compound & space group & system & method & remark & formation energy from the elements [eV atom⁻¹] & experimental value \\
\hline
CaCuP$_{2}$O$_{7}$ & P$\bar{1}$, no. 2 & - & r²SCAN & - & -2.4 & - \\
Tl2AgBrCl3 & Amm2 & - & r2SCAN+rVV10 & - & -0.9 & - \\
Cs$_{2}$MgU$_{2}$S$_{6}$ & C2/m, no. 12 & - & r2SCAN+rVV10 & - & -1.7 & - \\
La$_{2}$Pt$_{4}$Zn$_{3}$Ge & P$\bar{4}$m2, no. 115 & - & r²SCAN & - & -0.9 & - \\
PrIr3B2 & P6/mmm & - & GGA-PBEsol & - & -0.6 & - \\
Ni$_{2}$PdGe & P4/mmm, no. 123 & - & N12 & - & -0.4 & - \\
cis-diamminedichloroplatinum(II) & - & - & r2SCAN+rVV10 & - & -0.6 & formation enthalpy = -467.4 kJ/mol (298 K, cis isomer) \\
Hf6Co5Ni & Immm & - & r²SCAN & - & -0.4 & - \\
EuMg2H6 & P4/mmm & - & r²SCAN & - & -0.4 & - \\
TiNb$_{6}$Ga & Amm2, no. 38 & - & MACE-MPA-0 (machine-learned potential) & - & -0.1 & - \\
NiAu$_{2}$Sn$_{4}$ & C2/m, no. 12 & - & r²SCAN & - & -0.2 & - \\
MgCd$_{4}$ZnS$_{6}$ & P3m1, no. 156 & - & r²SCAN & - & -1.0 & - \\
Pb4SSeTe2 & R3m & - & GGA-PBEsol & - & -0.4 & - \\
SrNiAuGa2 & P4/nmm & - & r²SCAN & - & -0.5 & - \\
Cs$_{2}$SrCeSe$_{4}$ & P2/m, no. 10 & - & r2SCAN+rVV10 & - & -1.9 & - \\
Ba$_{2}$ReH$_{7}$ & Cm, no. 8 & - & HSE & - & -0.5 & - \\
AlGaTeSe$_{4}$ & I$\bar{4}$, no. 82 & - & r²SCAN & - & -0.6 & - \\
La$_{3}$ScMg$_{2}$ & P4/mmm, no. 123 & - & r²SCAN & - & 0.0 & - \\
Ca$_{2}$Ni$_{4}$GaAs$_{3}$ & P$\bar{4}$m2, no. 115 & - & r²SCAN & - & -0.7 & - \\
LaCuTe$_{2}$ & P2/m, no. 10 & - & r2SCAN+rVV10 & - & -1.1 & - \\
Cr3Si-type triniobium aluminide & - & - & PET-OMat (a learned potential that was trained on PBE), at its own relaxed structure and not DFT's & - & -0.2 & formation enthalpy = -77 kJ/mol (powder, 298 K, Knudsen effusion vapour pressure) \\
ScSb$_{3}$Se$_{6}$ & R$\bar{3}$m, no. 166 & 0% unlike-species pairs, R3m ordering & r2SCAN-L & doubtful: it includes the strain energy of another functional's geometry & -0.6 & - \\
Cd$_{3}$Zn$_{3}$S$_{2}$Se$_{4}$ & Pm, no. 6 & - & r²SCAN & - & -0.8 & - \\
InNiSb & F$\bar{4}$3m, no. 216 & - & OFR2 & - & -0.2 & - \\